DFT results

According to r2SCAN, Mg8 Pt2 Ru1 [No. 71] has an elastic modulus c11 of 130 GPa, an elastic modulus c12 of 59.6 GPa, an elastic modulus c13 of 64.7 GPa, an elastic modulus c22 of 111 GPa, an elastic modulus c23 of 65.7 GPa and an elastic modulus c33 of 104 GPa.
In experiments on unstrained Ba1 Cu2 Ge1 Se4 (P3121), the band gap is 1.88 eV (powder). According to r²SCAN+rVV10, Ba1 Cu2 Ge1 Se4 [No. 23] ((001) plane strained biaxially by +0.75%) has a calculated smallest direct gap of 0.314 eV.
At the r²SCAN+rVV10 level, O13 P2 Te4 [No. 14] (remark: without LO-TO splitting) shows a top zone-centre optical mode of 1179 cm-1.
According to r2SCAN, Al2 Au2 Th1 [No. 129] has a number of electrons in occupied 3p states per Al atom of 2.3 and an occupied Al 3p band centre relative to EF of -3.25 eV.
According to r²SCAN+rVV10, Ga2 S1 Se2 [No. 109] has an energy offset between the first and second valence bands of 0.00 eV.
According to r2SCAN, Au1 Ge1 Zn1 [No. 216] has an avg. Bader vol. (Au) of 23.3 Å^3, an avg. Bader vol. (Zn) of 14.0 Å^3 and an avg. Bader vol. (Ge) of 18.8 Å^3.
Experiment gives Bi2 S4 Sn1 (hexagonal) a band gap of 0.54 eV. At the HSE06 level, Bi2 S4 Sn1 [No. 166] shows a calculated bandgap energy of 1.12 eV.
At the r2SCAN level, Ga7 Mg3 Pd2 [No. 166] shows an E_form of -0.25 eV per atom.
At the r²SCAN+U level, Cr1 Cs1 F6 Sn1 [No. 8] shows a magnetic moment per atom of 0.33 μ_B/atom.
According to HSE06, Cu1 O2 Rb5 Te1 [No. 123] has a calculated bandgap energy of 2.19 eV.
At the PBEsol level, Ba1 Ge2 Mn2 [No. 139] shows a magnetic moment per atom of 0.85 μ_B/atom.
According to r2SCAN, Ag3 Bi3 Ge1 S8 [No. 166] has a shortest Ge–S bond length of 2.46 Å, a shortest Ag–S bond length of 2.75 Å and a shortest Bi–S bond length of 2.80 Å.